DFT results

[r2SCAN] monoclinic CaNb2O3(PO4)2 [C2/c, no. 15] (remark: without LO-TO splitting): highest-frequency Γ mode without LO–TO splitting = 1179 cm-1
[PBEsol] tetragonal MnOsAl [P4/nmm, no. 129], uniaxial strain ε = +1% along [100] (remark: without LO-TO splitting): highest-frequency Γ mode without LO–TO splitting = 384 cm-1
[r2SCAN+U] monoclinic Rb2NaMnO4 [P2_1/m, no. 11] (remark: without LO-TO splitting): highest-frequency Γ mode without LO–TO splitting = 821 cm-1
[r2SCAN+rVV10] trigonal SnSc4Te7 [P-3m1, no. 164] (remark: without LO-TO splitting): highest-frequency Γ mode without LO–TO splitting = 248 cm-1
[HISS] cubic HfIrCuAl [F-43m, no. 216] (remark: without LO-TO splitting): highest-frequency Γ mode without LO–TO splitting = 260 cm-1
[HSE06] Cu3Au-type Pt3In (remark: without LO-TO splitting): highest-frequency Γ mode without LO–TO splitting = 185 cm-1
[PBEsol] cubic TiPd2In [Fm-3m, no. 225] (remark: without LO-TO splitting): highest-frequency Γ mode without LO–TO splitting = 186 cm-1
[HSE06] hexagonal PtAs [P6_3/mmc, no. 194] (remark: without LO-TO splitting): highest-frequency Γ mode without LO–TO splitting = 183 cm-1
[r2SCAN] orthorhombic MgScO(BO3) [Pmc2_1, no. 26] (remark: without LO-TO splitting): highest-frequency Γ mode without LO–TO splitting = 1385 cm-1
[r2SCAN+rVV10] orthorhombic BaYAgTe3 [Cmcm, no. 63] (remark: without LO-TO splitting): highest-frequency Γ mode without LO–TO splitting = 164 cm-1
[rev-vdW-DF2] tetragonal GaAl3P2Sb2 [P-4m2, no. 115] (remark: without LO-TO splitting): highest-frequency Γ mode without LO–TO splitting = 395 cm-1
[SevenNet-l3i5 (machine-learned potential)] tetragonal Cu4Rh [I4/m, no. 87] (remark: without LO-TO splitting): highest-frequency Γ mode without LO–TO splitting = 224 cm-1
[r2SCAN+rVV10] tetragonal Tl4PbSe3 [I4/mcm, no. 140] (remark: has imaginary modes; without LO-TO splitting): highest-frequency Γ mode without LO–TO splitting = 126 cm-1
[PET-MAD-S 1.6 (machine-learned potential)] tetragonal Mo2Al [I4/mmm, no. 139] (remark: without LO-TO splitting): highest-frequency Γ mode without LO–TO splitting = 319 cm-1
[r2SCAN+D3(BJ)] rhombohedral MgCaO2 [R-3m, no. 166], -2.4% (0001) biaxial strain (remark: without LO-TO splitting): highest-frequency Γ mode without LO–TO splitting = 561 cm-1
[r2SCAN+U] rhombohedral Ba2MnPdO6 [R-3m, no. 166] (remark: has imaginary modes; without LO-TO splitting): highest-frequency Γ mode without LO–TO splitting = 686 cm-1
[MACE-MPA-0 (machine-learned potential)] rhombohedral NbCo3Si4 [R3, no. 146] (remark: without LO-TO splitting): highest-frequency Γ mode without LO–TO splitting = 421 cm-1
[PBEsol] chalcopyrite ZnSiAs2, pressure: 2 GPa (remark: without LO-TO splitting): highest-frequency Γ mode without LO–TO splitting = 401 cm-1
[rVV10] triclinic NTe2O [P-1, no. 2] (remark: without LO-TO splitting): highest-frequency Γ mode without LO–TO splitting = 707 cm-1
[r2SCAN+U] monoclinic NiB2S4O16 [C2/c, no. 15] (remark: without LO-TO splitting): highest-frequency Γ mode without LO–TO splitting = 1377 cm-1
[PET-OMat-S (machine-learned potential)] tetragonal CdAs2 [I4_122, no. 98], -4.5% (110) biaxial strain, out-of-plane dimension fixed (remark: without LO-TO splitting): highest-frequency Γ mode without LO–TO splitting = 256 cm-1
[r2SCAN+D3(BJ)] rhombohedral As4Se3 [R-3m, no. 166], pressure: 3 GPa (remark: without LO-TO splitting): highest-frequency Γ mode without LO–TO splitting = 281 cm-1
[PET-OMAD-S (machine-learned potential)] trigonal VHfWC3 [P-3m1, no. 164] (remark: without LO-TO splitting): highest-frequency Γ mode without LO–TO splitting = 702 cm-1
[MACE-MPA-0 (machine-learned potential)] tetragonal Rh3NiAl4 [P4/mmm, no. 123] (remark: without LO-TO splitting): highest-frequency Γ mode without LO–TO splitting = 367 cm-1
[r2SCAN] SrO [P63/mmc] (remark: without LO-TO splitting): highest-frequency Γ mode without LO–TO splitting = 478 cm-1 [lab value: SrO (Fm-3m): highest zone-centre phonon 224.2 cm⁻¹ (TO mode)]
[MACE-MPA-0 (machine-learned potential)] monoclinic LuHOSe [P2_1/m, no. 11] (remark: without LO-TO splitting): highest-frequency Γ mode without LO–TO splitting = 3237 cm-1
[HSE06] monoclinic AuAg4Sn [C2/m, no. 12] (remark: without LO-TO splitting): highest-frequency Γ mode without LO–TO splitting = 144 cm-1
[PET-OMAD-S (machine-learned potential)] cubic AlTe [Fm-3m, no. 225], uniaxial strain ε = -1.5% along [001] (remark: without LO-TO splitting): highest-frequency Γ mode without LO–TO splitting = 193 cm-1
[r2SCAN] tetragonal CsRbLi2Te2 [P4mm, no. 99] (remark: without LO-TO splitting): highest-frequency Γ mode without LO–TO splitting = 312 cm-1
[PET-OMat-S (machine-learned potential)] Hf2WPd [P4/mmm] (remark: without LO-TO splitting): highest-frequency Γ mode without LO–TO splitting = 165 cm-1
[PBEsol] brownmillerite Sr2In2O5, uniaxial strain ε = -0.8% along [100] (remark: without LO-TO splitting): highest-frequency Γ mode without LO–TO splitting = 659 cm-1
[r2SCAN] NiGe [P213] (remark: without LO-TO splitting): highest-frequency Γ mode without LO–TO splitting = 245 cm-1